Calculations on AlPtMn (P63/mmc) with DFT (r2SCAN) yield a max. atomic moment of 3.96 μ_B, a saturation magnetization of 1.045 T, a modulus of the electron spin polarization P(E_F) of 1 % and an energy change from FM to the most stable non-FM ordering of 5 meV per magnetic atom.
Calculations on Cr2Ni2Ge2O9 (P-3c1) with r2SCAN+U yield a max. atomic moment of 2.40 μ_B, a saturation magnetization of 0.00 T and an energy change from FM to the most stable non-FM ordering of -50 meV per magnetic atom.
Calculations on MnLi31PO7Cl16 (P4mm) with DFT (r2SCAN) (remark: the magnetic order is undecided) yield a max. atomic moment of 4.04 μ_B, a saturation magnetization of 0.07 T and an energy change from FM to the most stable non-FM ordering of -1 meV per magnetic atom.
With DFT (r2SCAN), we obtain for GaTi4Se4S4 (F-43m) a max. atomic moment of 0.52 μ_B, a saturation magnetization of 0.00 T and an energy change from FM to the most stable non-FM ordering of -8 meV per magnetic atom.
Calculations on MnCuLiGeO4 (I-4) with r2SCAN+U (remark: the magnetic order is undecided) yield a max. atomic moment of 4.06 μ_B, a saturation magnetization of 0.00 T and an energy change from FM to the most stable non-FM ordering of -0.3 meV per magnetic atom.
Calculations on Fe3Ge (Fm-3m) with DFT (r2SCAN) yield a max. atomic moment of 2.71 μ_B, a saturation magnetization of 1.76 T, a modulus of the electron spin polarization P(E_F) of 46 % and an energy change from FM to the most stable non-FM ordering of 96 meV per magnetic atom. As measured, it has a saturation moment per atom of 1.323 μB (saturation magnetisation). As measured, Fe3Ge (Pm-3m) has an ordered moment of 2.2 μB (for Fe, magnetization and Mossbauer spectroscopy).
Calculations on In2Mn2Ge (P-3m1) with DFT (r2SCAN) yield a max. atomic moment of 3.68 μ_B, a saturation magnetization of 0.00 T, a modulus of the electron spin polarization P(E_F) of 0.00 % and an energy change from FM to the most stable non-FM ordering of -108 meV per magnetic atom.
With DFT (r2SCAN), we obtain for Nb3CaO6 (Immm) a max. atomic moment of 0.18 μ_B, a saturation magnetization of 0.00 T and an energy change from FM to the most stable non-FM ordering of -9 meV per magnetic atom.
Calculations on Li3V2Sb4 (P63/mmc) with DFT-PBEsol (remark: the magnetic order is undecided) yield a max. atomic moment of 0.62 μ_B, a saturation magnetization of 0.05 T, a modulus of the electron spin polarization P(E_F) of 5 % and an energy change from FM to the most stable non-FM ordering of 1 meV per magnetic atom.
Calculations on Ir4Eu3Ge4 (I-43m) with DFT (r2SCAN) (remark: the magnetic order is undecided) yield a max. atomic moment of 6.74 μ_B, a saturation magnetization of 0.00 T, a modulus of the electron spin polarization P(E_F) of 0.00 % and an energy change from FM to the most stable non-FM ordering of -5 meV per magnetic atom.
With DFT (r2SCAN), we obtain for Pd7Fe5 (P4/mmm) a max. atomic moment of 3.53 μ_B, a saturation magnetization of 1.28 T, a modulus of the electron spin polarization P(E_F) of 56 % and an energy change from FM to the most stable non-FM ordering of 34 meV per magnetic atom.
Calculations on Bi2CoTb6 (P-62m) with DFT (r2SCAN) (remark: 4f moments left out) yield a max. atomic moment of 1.21 μ_B, a saturation magnetization of 0.15 T, a modulus of the electron spin polarization P(E_F) of 10 % and an energy change from FM to the most stable non-FM ordering of 25 meV per magnetic atom.